Calculations on SiP [R3m] (on the lattice of GeP) with HSE06 yield a theoretical band gap of 0.7 eV. Experimentally, unstrained SiP (Cmc21) has a band gap of 1.71 eV.
With r2SCAN+rVV10, we obtain for In2UCl4F2 [C2/m] an effective density of valence states at 300 K of 5.9e+20 per cm³, a distance to the next valence band of its spin of 0.10 eV and a distance to the valence top of the other spin of 0.92 eV.
Calculations on Cs2V2O6·H2O [Pbcm] with r2SCAN yield a rms displacement at 298 K (O, a) of 0.181 Å, a rms displacement at 298 K (O, b) of 0.197 Å, a rms displacement at 298 K (O, c) of 0.167 Å, a rms displacement at 298 K (H, a) of 0.222 Å, a rms displacement at 298 K (H, b) of 0.229 Å and a rms displacement at 298 K (H, c) of 0.193 Å.
Calculations on Y2ScPd5Al2 [P4/mbm] with r2SCAN yield a formation energy of -0.9 eV per atom.